HfFe6P4 [P-6m2] by r2SCAN → max. atomic moment 2.08 μB, saturation magnetisation μ_0M_s 0.00 T, abs((N_↑ − N_↓)/(N_↑ + N_↓)) at E_F 0.0 %, energy by which FM order is favored over the best competing order -85 meV per magnetic atom
Al2Fe5Ta [I41md] by r2SCAN → max. atomic moment 2.65 μB, saturation magnetisation μ_0M_s 0.00 T, abs((N_↑ − N_↓)/(N_↑ + N_↓)) at E_F 0.0 %, energy by which FM order is favored over the best competing order -29 meV per magnetic atom
Ti3PbH [Pm-3m] by PBEsol (remark: the magnetic order is undecided) → max. atomic moment 0.13 μB, saturation magnetisation μ_0M_s 0.12 T, abs((N_↑ − N_↓)/(N_↑ + N_↓)) at E_F 14 %, energy by which FM order is favored over the best competing order 2 meV per magnetic atom
ordered K0.5Li0.5N [P42/mmc] by PBE → max. atomic moment 0.07 μB, saturation magnetisation μ_0M_s 0.06 T, abs((N_↑ − N_↓)/(N_↑ + N_↓)) at E_F 9 %, energy by which FM order is favored over the best competing order 1 meV per magnetic atom
Na2CoGeO4 [Pc] by r2SCAN+U (remark: the magnetic order is undecided) → max. atomic moment 2.50 μB, saturation magnetisation μ_0M_s 0.33 T, energy by which FM order is favored over the best competing order 0.0 meV per magnetic atom; vs measured: Na2CoGeO4 (phase not stated): ordered moment = 3 μB (for Co, 1.2 K)
GdCo2B2 [I4/mmm] by PBE → max. atomic moment 6.94 μB, saturation magnetisation μ_0M_s 0.00 T, abs((N_↑ − N_↓)/(N_↑ + N_↓)) at E_F 0.0 %, energy by which FM order is favored over the best competing order -1 meV per magnetic atom; vs measured: saturation moment per atom = 1.28 μB
double perovskite MnNiGd2O6 by PBE → max. atomic moment 6.78 μB, saturation magnetisation μ_0M_s 0.93 T, energy by which FM order is favored over the best competing order -8 meV per magnetic atom; vs measured: saturation moment per atom = 1.89 μB (monoclinic double perovskite P21/n, ceramic, 2 K, SQUID-VSM isothermal magnetisation)
NiLi3H [Pm-3m] by r2SCAN → max. atomic moment 0.70 μB, saturation magnetisation μ_0M_s 0.01 T, abs((N_↑ − N_↓)/(N_↑ + N_↓)) at E_F 58 %, energy by which FM order is favored over the best competing order 19 meV per magnetic atom
YUAs2 [Fd-3m] by r2SCAN → max. atomic moment 2.40 μB, saturation magnetisation μ_0M_s 0.31 T, abs((N_↑ − N_↓)/(N_↑ + N_↓)) at E_F 64 %, energy by which FM order is favored over the best competing order 37 meV per magnetic atom
MoEuN2 [P63/mmc] by PBE → max. atomic moment 6.49 μB, saturation magnetisation μ_0M_s 1.66 T, abs((N_↑ − N_↓)/(N_↑ + N_↓)) at E_F 68 %, energy by which FM order is favored over the best competing order 1 meV per magnetic atom
Fe2RbF6 [Imma] by r2SCAN+rVV10 → max. atomic moment 3.77 μB, saturation magnetisation μ_0M_s 0.01 T, abs((N_↑ − N_↓)/(N_↑ + N_↓)) at E_F 8 %, energy by which FM order is favored over the best competing order -55 meV per magnetic atom
SnFeBa2O6 [Cm] by r2SCAN → max. atomic moment 3.70 μB, saturation magnetisation μ_0M_s 0.00 T, energy by which FM order is favored over the best competing order -48 meV per magnetic atom
Ti2Ru3RhSi2 [Pn-3m] by r2SCAN → max. atomic moment 0.44 μB, saturation magnetisation μ_0M_s 0.10 T, abs((N_↑ − N_↓)/(N_↑ + N_↓)) at E_F 41 %, energy by which FM order is favored over the best competing order 11 meV per magnetic atom
PuNiBa3O6 [R-3c] by r2SCAN (remark: the magnetic order is undecided) → max. atomic moment 3.50 μB, saturation magnetisation μ_0M_s 0.39 T
MnO2H [P1] by r2SCAN+U → max. atomic moment 3.34 μB, saturation magnetisation μ_0M_s 0.00 T, energy by which FM order is favored over the best competing order -3 meV per magnetic atom
LiNiCrO4 [Imma] by r2SCAN+U → max. atomic moment 1.64 μB, saturation magnetisation μ_0M_s 0.52 T, abs((N_↑ − N_↓)/(N_↑ + N_↓)) at E_F 100 %, energy by which FM order is favored over the best competing order 6 meV per magnetic atom
ScGd3S6 [P21/m] by PBE → max. atomic moment 6.91 μB, saturation magnetisation μ_0M_s 0.00 T, energy by which FM order is favored over the best competing order -3 meV per magnetic atom
CrOBr [Pmmn] by r2SCAN+U+rVV10 (remark: the magnetic order is undecided) → max. atomic moment 2.47 μB, saturation magnetisation μ_0M_s 0.67 T, energy by which FM order is favored over the best competing order 0.0 meV per magnetic atom
Fe2Ni3Si [R-3m] by r2SCAN → max. atomic moment 3.17 μB, saturation magnetisation μ_0M_s 1.26 T, abs((N_↑ − N_↓)/(N_↑ + N_↓)) at E_F 29 %, energy by which FM order is favored over the best competing order 62 meV per magnetic atom
NiGdO3 [R-3c] by r2SCAN (remark: the magnetic order is undecided) → max. atomic moment 6.86 μB, saturation magnetisation μ_0M_s 1.76 T, abs((N_↑ − N_↓)/(N_↑ + N_↓)) at E_F 100 %, energy by which FM order is favored over the best competing order 2 meV per magnetic atom; vs measured: NiGdO3 (Pnma): saturation moment per atom = 1.5 μB (powder, in a saturating field, 2 K, magnetization to 14 T)
TlAlCrF7 [Pc] by r2SCAN+rVV10 → max. atomic moment 2.34 μB, saturation magnetisation μ_0M_s 0.00 T, energy by which FM order is favored over the best competing order -4 meV per magnetic atom
VBr3 [P63/mcm] by r2SCAN+U+rVV10 → max. atomic moment 1.79 μB, saturation magnetisation μ_0M_s 0.00 T, energy by which FM order is favored over the best competing order -21 meV per magnetic atom
PtMn [I41/amd] by r2SCAN → max. atomic moment 4.01 μB, saturation magnetisation μ_0M_s 0.00 T, abs((N_↑ − N_↓)/(N_↑ + N_↓)) at E_F 0.0 %, energy by which FM order is favored over the best competing order -196 meV per magnetic atom; vs measured: PtMn (tetragonal, P4/mmm): ordered moment = 4.3 μB (for Mn, 290 K)
CuZnO4H4 [P1] by r2SCAN+rVV10 → max. atomic moment 0.69 μB, saturation magnetisation μ_0M_s 0.00 T, energy by which FM order is favored over the best competing order -3 meV per magnetic atom
Ba2Mn2CuAlP4 [P42/nmc] by r2SCAN → max. atomic moment 3.65 μB, saturation magnetisation μ_0M_s 0.00 T, energy by which FM order is favored over the best competing order -524 meV per magnetic atom
MnLiTe2 [P3m1] by PBE → max. atomic moment 3.87 μB, saturation magnetisation μ_0M_s 0.38 T, abs((N_↑ − N_↓)/(N_↑ + N_↓)) at E_F 79 %, energy by which FM order is favored over the best competing order 32 meV per magnetic atom
Gd3CTeBr2 [I4122] by r2SCAN+rVV10 → max. atomic moment 7.05 μB, saturation magnetisation μ_0M_s 1.42 T, abs((N_↑ − N_↓)/(N_↑ + N_↓)) at E_F 25 %, energy by which FM order is favored over the best competing order 10 meV per magnetic atom
VOCl2 [Imm2] by r2SCAN+U → max. atomic moment 0.72 μB, saturation magnetisation μ_0M_s 0.00 T, energy by which FM order is favored over the best competing order -1 meV per magnetic atom
Ni2Nb [Fd-3m] by r2SCAN → max. atomic moment 0.55 μB, saturation magnetisation μ_0M_s 0.43 T, abs((N_↑ − N_↓)/(N_↑ + N_↓)) at E_F 11 %, energy by which FM order is favored over the best competing order 34 meV per magnetic atom
Fe2RuH6 [I4/mmm] by r2SCAN → max. atomic moment 3.26 μB, saturation magnetisation μ_0M_s 0.00 T, energy by which FM order is favored over the best competing order -161.2 meV per magnetic atom
calcium-ferrite-type Cr2NaO4 by r2SCAN+U+rVV10 → max. atomic moment 2.18 μB, saturation magnetisation μ_0M_s 0.86 T, abs((N_↑ − N_↓)/(N_↑ + N_↓)) at E_F 100 %, energy by which FM order is favored over the best competing order 13 meV per magnetic atom
Hf2FeO5 [Cmcm] by PBE → max. atomic moment 3.27 μB, saturation magnetisation μ_0M_s 0.00 T, energy by which FM order is favored over the best competing order -25.1 meV per magnetic atom